DFT results

1. LaYPd4Al2 (P-6m2, #187): GGA-PBEsol lowest optical phonon at the zone centre (negative if imaginary) 65.07 cm⁻¹, resistivity from phonons at 300 K (in the basal plane) 13.62 μΩ cm, resistivity from phonons at 300 K (along c) 33.34 μΩ cm, electron-phonon coupling constant λ 0.298, electrons' mean free path at 300 K 8.841 nm
2. Ti3Fe8Al (R3m): r²SCAN magnetisation 1.05 T, spin polarisation at Fermi level -2 %
3. ordered Ba0.5Ca0.5As (P-62m, #189): r2SCAN with spin–orbit coupling (remark: The undoped crystal's own electrons and holes change the coefficient by 10 μV/K or more up to 10¹⁹ per cm³ at 300 K, up to 10²⁰ at 600 K and up to 10²⁰ at 900 K, and the second set's often at heavier doping and lower temperature too. Those values, of which some even have their sign reversed, hang on the gap, and on giving electrons and holes the same relaxation time. r2SCAN usually makes a gap too narrow. HSE06 gives these bands a gap of 0.46 eV) undoped conductivity over relaxation time (300 K) 0.11 ×10¹⁸ per Ω m s, undoped conductivity over relaxation time (600 K) 1.6 ×10¹⁸ per Ω m s, undoped conductivity over relaxation time (900 K) 5.1 ×10¹⁸ per Ω m s
4. YSc3Pt2 (Pmc21, #26): r²SCAN width of hyperbolic range 0.00 eV, mean interband ε2 from 800 to 2500 nm 27
5. Eu2B5O9Cl (Pnn2): r²SCAN other spins edge below the valence band top 4.76 eV, other spins edge above the conduction band bottom 0.30 eV
6. KNdGeS4 (P21, #4): r2SCAN+rVV10 elastic constant (C11) 70.2 GPa, elastic constant (C12) 14.7 GPa, elastic constant (C13) 14.3 GPa, elastic constant (C22) 61.1 GPa, elastic constant (C23) 10.2 GPa, elastic constant (C33) 40.9 GPa
7. Mg2GeO4 (Imma, #74), ε_[001] = +2%, uniaxial: HISS volume 10.2 Å³/atom [measured: unstrained Mg2GeO4 (Fd-3m): volume = 10.01 Å³/atom (diffraction)]
8. Ti5Si4 (Pnma, #62), calculated at 600 K: r²SCAN (remark: metallic, and in good metals electrons carry most of the heat; the lattice part leaves out scattering by electrons, so may be too high) lattice thermal conductivity (a) 5.3 W/(m K), lattice thermal conductivity (b) 4.0 W/(m K), lattice thermal conductivity (c) 5.0 W/(m K)
9. Ta5Ga13 (Cmmm, #65): r²SCAN colour CIELAB (L*) 76, colour CIELAB (a*) 1, colour CIELAB (b*) -2, colour CIELAB (C*) 3
10. crystalline Sc3Zr/amorphous ZrO2, interfacial oxygen 4.5 nm⁻²: r2SCAN with HSE06 band edges (remark: a learned potential made the glass; doubtful) hole barrier 4.401 eV
11. Cd5MgS6 (C2/m, #12): WC (remark: doubtful: it includes the strain energy of another functional's geometry) formation energy -0.70 eV/atom
12. Re(0001) on N-ended Ta2N(0001) (ε-Fe2N structure): r2SCAN+rVV10 work of separation 3.30 J/m², work of adhesion (at most twice the metal's surface energy) 3.30 J/m², contact angle 88 degrees, spacing 1.44 Å
13. ordered Hf0.5Zr0.5O2 (Pc, #7), silicon hopping between interstitial positions, ordered ferroelectric, q=+4: r²SCAN migration barrier (along [1 0 0]) 1.88 eV, upper bound on the migration barrier (within the (0 1 0) plane) 2.44 eV, upper bound on the migration barrier (in all three dimensions) 3.59 eV
14. Ti5TaNb6 (Cmmm, #65): r²SCAN resistivity times mean free path along worst axis 14.2 ×10⁻¹⁶ Ω m²
15. RbGdTeSe (R3m, #160): r2SCAN+rVV10 magnetic moment 0.00 μB/atom
16. Ga3AlNAs3 (Pmm2, #25): GFN1-xTB (tight binding) (remark: without LO-TO splitting) highest zone-center phonon 378 cm-1
17. FeCo3Al2 (P4/mmm, #123): r²SCAN volume 11.4 Å³/atom
18. MoPd2Pt3 (Cmmm, #65): r²SCAN states at Fermi level with spin-orbit coupling 0.78 per eV per atom
19. LaPtAl5 (P4/mmm, #123): r²SCAN interband ε2 (3 eV) 19, interband ε2 (5 eV) 7.3
20. AgAlSnS4 (I-4, #82): GGA-PBEsol calculated smallest direct gap 1.591 eV
21. BaSrZnP2 (100) surface (Cmc21, #36), 4.2 Å thick: GGA-PBEsol surface energy 0.69 J/m2
22. Cs3Pr2PmS6 (C2/m, #12): r2SCAN+rVV10 (remark: 4f levels left out) energy above hull 3 meV/atom, density 4.53 g/cm³
23. ZrPbTe4 (Cmc21, #36), at 1.5 GPa: r2SCAN+rVV10 volume 31.3 Å³/atom
24. KEuFeH6 (F-43m, #216): r²SCAN electron effective mass 38.00 m_e